Calculated properties

[VASP (PBE)] Cu overlayer formed on −2%-strained Pd(100) at T = 520 K and F = 100 ML s⁻¹: step-down barrier E_down = 0.490 eV, log10 of the island density in cm⁻² = 12.78, proportion of seed left uncovered after 1 monolayers = 1.64 %, atoms embedded in the seed layer by exchange = 0.1 %
[PBE] Pt7Ga3 (space group Pmc21): D_calc = 17.04 g cm⁻³, formation energy with respect to competing phases = 12 meV atom⁻¹, cohesive energy E_c = 5.15 eV atom⁻¹, electronic density of states at the Fermi level N(E_F) = 0.55 per eV per atom
[r²SCAN] Ni2UO6 (space group P312): net magnetization = 0.22 Bohr magnetons per atom
[r²SCAN] LaVN3 (space group P1): net magnetization = 0.00 Bohr magnetons per atom
[r²SCAN+rVV10] CsTlO2 (space group R-3m): D_calc = 8.52 g cm⁻³, formation energy with respect to competing phases = 5 meV atom⁻¹, cohesive energy E_c = 3.35 eV atom⁻¹
[r²SCAN] CaCr2Te4 (space group Fd-3m): largest atomic magnetic moment = 3.29 μB, volume magnetization μ_0M = 0.32 T, lowest energy among non-FM spin configurations, referenced to FM = 35 meV per magnetic atom
[PBEsol] Li2CaZn (space group Fm-3m): formation energy from the elements = -0.02 eV atom⁻¹
[SCAN] BAl2P2As (space group I-4m2): atomic volume = 18.0 A^3/atom
[a learned potential, on slabs that it relaxed and DFT didn't] Y2Rh5B2Sb (space group P4/mbm): weighted surface energy ⟨γ⟩ from the Wulff construction (slabs optimised with an ML potential, not with DFT) = 1.92 J m-2, fractional contribution of the dominant facet family to the Wulff surface area, using MLFF-relaxed rather than DFT-relaxed slabs = 30 %, Wulff shape flatness (MLIP-relaxed slabs, no DFT relaxation) = 1.08, elongation of the Wulff construction from slabs optimized with a machine learning interatomic potential but not with DFT = 1, sphericity of the equilibrium crystal shape from slabs relaxed with a machine-learning potential rather than DFT = 0.96
[PBE] rock-salt scandium arsenide, under biaxial strain of +2% in the (001) plane, other dimensions fixed: calculated E_gap = 0.00 eV; vs measured: unstrained ScAs (Fm-3m): band gap 0 eV (metallic, no gap)
[r²SCAN] ZrBeB (space group P63/mmc): D_calc = 5.24 g cm⁻³, formation energy with respect to competing phases = 20 meV atom⁻¹, cohesive energy E_c = 5.86 eV atom⁻¹, electronic density of states at the Fermi level N(E_F) = 0.36 per eV per atom
[optB86b-vdW] SbAsTe3 (space group P3m1): formation energy from the elements = -0.05 eV atom⁻¹